Computed values

Calculations on Hf3VP4 in P3m1 with r²SCAN yield a highest spin moment in any atom-centred sphere of 1.60 μ_B.
With r²SCAN+rVV10, we obtain for Ca2MgBiSb in Cmc2_1 an E_above_hull of 0.0 meV atom⁻¹, a cohesion energy of 3.30 eV atom⁻¹, a mass density of 4.81 g/cm³ and a ΔEf with SOC of -0.972 eV atom⁻¹.
Calculations on scheelite SrWO4 in I41/a (+1.6% uniaxial strain along [110]) with r²SCAN+D3(BJ) yield a min. optical phonon freq. at Γ (imag. as negative) of 76.16 cm^-1, an average ε∞ of 3.364 and a zero-frequency electronic refractive index (directional average) of 1.834. When unstrained SrWO4 (scheelite, I41/a) is measured, the refractive index is 1.8897 (single crystal, at 632.8 nm, in the basal plane, minimum deviation prism).
Calculations on Ta2Co2Ir in P4/mbm with r²SCAN yield a calculated bandgap of 0.0 eV.
Calculations on Fe2NiSi in P4/mmm with r²SCAN yield a formation energy of -0.3 eV atom⁻¹.
Calculations on SOI2 in P2_1/m (constrained to the SOBr2 lattice) with r²SCAN+D3(BJ) (remark: without LO-TO splitting) yield a highest phonon wavenumber at q = 0 (without LO–TO splitting) of 1176 cm^-1.
With mBEEF, we obtain for hexagonal yttrium(III) oxide in P-3m1 (+2.4% isotropic strain within the (0001) plane) a volume of 14 A^3/atom. Measurements on unstrained Y2O3 (Ia-3) find a volume of 15.07 Å³/atom (298 K, diffraction).
With r²SCAN, we obtain for Zn3Se2S in Cc a most intense Raman peak of 179 cm^-1, a percentage of the total Raman spectral area in the strongest line of 38, a Raman scattering efficiency S of the strongest mode of 41 ×10⁻⁹ per cm per sr, a total Raman scattering efficiency of 110 ×10⁻⁹ per cm per sr and an isotropic average of the electronic dielectric tensor of 6.08.
With r²SCAN, we obtain for Os-189 Mossbauer data on CsOsTaO6 in Imma an Os Mössbauer isomer shift with respect to the ¹⁸⁹Ir source of -0.85 mm/s.
With r²SCAN, we obtain for strontium in Fm-3m a formation energy of 0.0 eV atom⁻¹.
Calculations on LaPd7Bi2 in I4/mmm with r²SCAN yield an absorption cross section per unit volume of a small sphere in water from 400 to 700 nm of 15 μm²/μm³ and an absorption cross section per unit volume of a small sphere in water from 700 to 1350 nm of 6.0 μm²/μm³.
Calculations on C9H4N2O4Pb in P2_1/c with HSE06 yield a calculated direct band gap of 4.05 eV, a calculated SOC-corrected band gap of 3.99 eV and a calculated SOC-corrected minimum direct gap of 3.99 eV.
Calculations on MoSi5Ge6 in P3m1 with PBEsol (remark: without LO-TO splitting) yield a highest phonon wavenumber at q = 0 (without LO–TO splitting) of 398 cm^-1.
Calculations on SrRu4P3 in P4/mmm with r²SCAN yield an average QTAIM charge of Sr of 1.42 e, an average QTAIM charge of Ru of -0.05 e and an average QTAIM charge of P of -0.41 e.
Calculations on In3P2Sb in I-4m2 with SevenNet-0 (machine-learned potential) yield a highest Gamma-point phonon wavenumber of the calculated cell of 298.1 cm^-1.
Calculations on DyMgIn in P-62m with HSE06 yield an intrinsic Seebeck coefficient at 300 K with DOS scattering of 5 uV/K, an intrinsic Seebeck coefficient at 600 K with DOS scattering of 7 uV/K and an intrinsic Seebeck coefficient at 900 K with DOS scattering of 7 uV/K.
With r²SCAN+U, we obtain for CsK2CeI6 in R3 a volume of 53 A^3/atom.
With r²SCAN with HSE06 band edges, we obtain for Al on the Mg site (Al_Mg) in wurtzite-stannite Cu2MgSiS4 a (−/3−) level relative to the valence band maximum of 3.02 eV and a (−/3−) level's depth below the conduction band minimum of 0.05 eV.
Calculations on Y4NiPt3 in Pm with r²SCAN yield a ⟨V_Bader⟩(Y) of 15.6 Å³, a ⟨V_Bader⟩(Ni) of 22.8 Å³ and a ⟨V_Bader⟩(Pt) of 29.3 Å³.
With PBE0, we obtain for zirconium dodecaboride in Fm-3m an aggregate shear modulus of 210 GPa, an isotropic Young's modulus of 490 GPa, a Poisson coefficient ν in the isotropic approximation of 0.169, an elastic modulus C11 of 438 GPa, an elastic modulus C12 of 152 GPa and an elastic modulus C13 of 152 GPa. Experimentally, it has a C11 of 443 GPa (low-temperature measurement) and a C12 of 129 GPa (low-temperature measurement).
With HISS+SOC, we obtain for AgCuCdSnS4 in I-4 a calculated bandgap of 1.6 eV.
With r²SCAN, we obtain for Zr2Mn2Si2C in C2/m (remark: metallic, and in good metals electrons carry most of the heat) a bulk/shear modulus ratio of 1.54, a longitudinal wave speed cL of 7.00 km/s, a speed of sound (transverse waves) of 4.13 km/s, a Debye velocity of 4.58 km/s, a ΘD of 564 K and a minimum lattice thermal conductivity of 1.5 W/(m K).
With r²SCAN, we obtain for Pu4C2Cl5 in Immm an intraband plasma frequency of 0.77 eV, a root-mean-square Fermi velocity of 1.00 ×10⁵ m/s, a bulk resistivity × electron mean free path of 130 ×10⁻¹⁶ Ω m², a lowest Drude plasma frequency of 0.18 eV, a largest principal plasma frequency of 1.17 eV and a ρλ product along the best axis of 57.3 ×10⁻¹⁶ Ω m².
With r²SCAN+SOC, we obtain for CsMnThS3 in Cmcm a MAE density of 0.29 MJ/m³, a magnetic anisotropy energy (MAE) of 0.30 meV per magnetic atom, a magnetocrystalline anisotropy field μ₀H_A of 2.6 T, a magnetic hardness parameter κ of 2.16, an upper bound on (BH)_max of 15 kJ/m³ and a magnetic polarization J (spin only) of 0.28 T.
Calculations on In3Sn in C2/m with r²SCAN yield a formation energy of 0.1 eV atom⁻¹.
Calculations on Y3MnGaS7 in P6_3 (evaluated at temperature T = 300 K) with r²SCAN yield a median free path of the heat carriers of 37 nm, a median heat-carrier speed of 2.7 km/s and a τ_median of heat-conducting phonons of 10 ps.
Calculations on SrCdAsI in R-3m with r²SCAN+rVV10 yield an E_above_hull of 18 meV atom⁻¹, a cohesion energy of 3.15 eV atom⁻¹, a mass density of 5.18 g/cm³ and a ΔEf with SOC of -1.193 eV atom⁻¹.
With r²SCAN shifted to the HSE06 gap+SOC, we obtain for BiCdSe2Br in C2/m a calculated offset of the absorption onset above the band gap of 0.31 eV, a photon energy at which the direct absorption coefficient reaches 10 μm⁻¹ of 2.21 eV, a direct-transition absorption coefficient α(589 nm) of 4.4 per μm and an ideal PCE at 0.5 μm absorber thickness (direct transitions only) of 21.1 %.
Calculations on La4PdGe in Pmmn with r²SCAN yield a magnitude of e²qQ/h at the Ge site of 18.3 MHz and a maximum germanium nuclear quadrupole resonance (NQR) frequency of 2.88 MHz.
With r²SCAN, we obtain for Sr2InRh3O8 in R3m (evaluated at temperature T = 600 K) a median group velocity of heat-carrying phonons along the direction of lowest thermal conductivity of 2.8 km/s and a median relaxation time of heat-carrying phonons along the lowest-κ direction of 2.4 ps.
Calculations on the (0001) surface of ordered LaPd2In0.5Ga0.5 in P-3m1 (Pd-terminated, with In beneath and, on the other side, La-terminated, with Pd and Ga beneath) with r²SCAN yield an average surface energy of 1.10 J/m² and a mean direction-averaged surface stress (tensile positive) of 0.5 N/m.
With r²SCAN, we obtain for Zr5Ru4Ir in P4/mmm a density of states at the Fermi level with spin-orbit coupling of 0.34 per eV per atom and a cohesive energy per atom with spin-orbit coupling (SOC) of 6.62 eV atom⁻¹.